First-principles data

Calculations on BaAl2Ti2O8 (space group P-3) with r²SCAN (remark: without LO-TO splitting) yield a highest-frequency Γ mode without LO–TO splitting of 1013 cm^-1.
Calculations on NiCuAl2 (space group R3m, #160) with HSE (remark: without LO-TO splitting) yield a highest-frequency Γ mode without LO–TO splitting of 355 cm^-1.
Calculations on V2Pt (space group Fmmm, #69) (on the lattice of V2Ni) with PET-OMat-S (machine-learned potential) (remark: without LO-TO splitting) yield a highest-frequency Γ mode without LO–TO splitting of 376 cm^-1.
With r²SCAN, we obtain for LiNi2Sb (space group Fm-3m, #225) (remark: without LO-TO splitting) a highest-frequency Γ mode without LO–TO splitting of 393 cm^-1.
With r²SCAN, we obtain for Zn2GeTe4 (space group I-42m, #121) (-0.75% uniaxial strain along [100]) (remark: without LO-TO splitting) a highest-frequency Γ mode without LO–TO splitting of 224 cm^-1.
Calculations on Cs2Te3 (space group Cmc21, #36) with r2SCAN+rVV10 (remark: without LO-TO splitting) yield a highest-frequency Γ mode without LO–TO splitting of 165 cm^-1.
With SevenNet-l3i5 (machine-learned potential), we obtain for ordered Cd0.25Mg0.75O (space group R-3m, #166) (remark: without LO-TO splitting) a highest-frequency Γ mode without LO–TO splitting of 602 cm^-1.
With GGA-PBEsol, we obtain for CaAl2Te4 (space group Cccm, #66) (remark: without LO-TO splitting) a highest-frequency Γ mode without LO–TO splitting of 353 cm^-1.
Calculations on Cd2Si2P3As (space group C2, #5) with PET-OMAD-S (machine-learned potential) (remark: without LO-TO splitting) yield a highest-frequency Γ mode without LO–TO splitting of 471 cm^-1.
With GGA-PBEsol, we obtain for VCrC (space group P3m1, #156) (remark: without LO-TO splitting) a highest-frequency Γ mode without LO–TO splitting of 724 cm^-1.
Calculations on SmIr2Si2 (space group I4/mmm, #139) with r²SCAN (remark: without LO-TO splitting) yield a highest-frequency Γ mode without LO–TO splitting of 454 cm^-1.
With GGA-PBEsol, we obtain for Y3Zn2Ga (space group P-3m1, #164) (remark: without LO-TO splitting) a highest-frequency Γ mode without LO–TO splitting of 174 cm^-1.
With LDA, we obtain for LiIrTe2 (space group P-3m1, #164) (+4.5% shear strain between [11-20] and [1-100]) (remark: without LO-TO splitting) a highest-frequency Γ mode without LO–TO splitting of 339 cm^-1.
Calculations on RbKMgH4 (space group I4mm, #107) (at 15 GPa) with PBEsol+D4 (remark: without LO-TO splitting) yield a highest-frequency Γ mode without LO–TO splitting of 1730 cm^-1.
With SevenNet-0 (machine-learned potential), we obtain for Ca2HfO4 (space group I4/mmm, #139) (remark: without LO-TO splitting) a highest-frequency Γ mode without LO–TO splitting of 647 cm^-1.
Calculations on C15 CaRh2 with r²SCAN (remark: without LO-TO splitting) yield a highest-frequency Γ mode without LO–TO splitting of 259 cm^-1.
Calculations on Sn3Si (space group Pmma) with r²SCAN (remark: without LO-TO splitting) yield a highest-frequency Γ mode without LO–TO splitting of 325 cm^-1.
With GGA-PBEsol, we obtain for Mg2Si (space group Fm-3m) (+2.4% uniaxial strain along [111], other dimensions held) (remark: without LO-TO splitting) a highest-frequency Γ mode without LO–TO splitting of 279 cm^-1. Experimentally, unstrained Mg2Si (Fm-3m) has a highest zone-centre phonon of 267 cm⁻¹ (at 300 K).
Calculations on BaPb2 (space group P-3m1) with LDA (remark: without LO-TO splitting) yield a highest-frequency Γ mode without LO–TO splitting of 109 cm^-1.
With r2SCAN+D3(BJ), we obtain for HgNO2 (space group P21/c, #14) (at 3 GPa) (remark: without LO-TO splitting) a highest-frequency Γ mode without LO–TO splitting of 1460 cm^-1.
Calculations on TaW2Mo (space group C2/m, #12) with EAM (force field) (remark: without LO-TO splitting) yield a highest-frequency Γ mode without LO–TO splitting of 250 cm^-1.
Calculations on BaCu2 (space group P6/mmm, #191) with HSEsol (remark: without LO-TO splitting) yield a highest-frequency Γ mode without LO–TO splitting of 146 cm^-1.
Calculations on Ga4As2BiP (space group I-4) (+1.6% biaxial strain in the (110) plane) with GFN1-xTB (tight binding) (remark: without LO-TO splitting) yield a highest-frequency Γ mode without LO–TO splitting of 251 cm^-1.
With PET-OMAD-S+D3(BJ) (machine-learned potential), we obtain for ordered AlSb0.25As0.75 (space group P21, #4) (remark: without LO-TO splitting) a highest-frequency Γ mode without LO–TO splitting of 352 cm^-1.